According to r2SCAN shifted to the HSE06 gap, Ra2SrF6 [Immm] has an onset of direct absorption at 1 per μm of 8.24 eV, a computed onset above band gap of 0.26 eV, an onset of direct absorption at 10 per μm of 8.91 eV, a direct absorption at 589 nm of 0.00 per μm and an efficiency of an ideal solar cell 0.5 μm thick by direct absorption of 0.0 %.
At the rev-vdW-DF2 level, trigonal LiI [P-3m1, No. 164] (+1% uniaxial strain parallel to [1-100]) shows an energy relative to the unstrained cell of 0.126 meV/atom and a uniaxial stress, positive in tension of 0.127 GPa.
At the r2SCAN+U level, monoclinic MnCoAsO6 [C2/c, No. 15] shows an electron mass (at 13° from c) of 2.6 m_e and an electron mass (at 13° from the normal to the bc plane) of 16 m_e.
Measurements on YVO4 (I41/amd) find a band gap of 3.78 eV (optical absorption). At the HSE level, YVO4 [P4/nbm] shows a computed band gap of 3.76 eV.
At the r²SCAN level, monoclinic GaIn2Ba8 [C2/m, No. 12] shows a volume of 45.9 Å³/atom.
According to r²SCAN, tetragonal ZnFe9Ge2 [I4/mmm, No. 139] has a plasma frequency of 5.19 eV, a rms Fermi velocity of 5.09 ×10⁵ m/s, a resistivity times mean free path of 11.3 ×10⁻¹⁶ Ω m², a lowest plasma frequency of 4.92 eV, a highest plasma frequency of 5.33 eV and a resistivity times mean free path along best axis of 10.1 ×10⁻¹⁶ Ω m².
According to r²SCAN, tetragonal Fe2La3Si2N3 [I4/mmm, No. 139] has a reflectance (450 nm) of 36 %, a reflectance (550 nm) of 33 %, a reflectance (633 nm) of 33 % and a reflectance (650 nm) of 34 %.
At the GGA-PBEsol level, orthorhombic Cu5IrTi2 [C222, No. 21] shows an elastic Debye temperature of 374.8 K.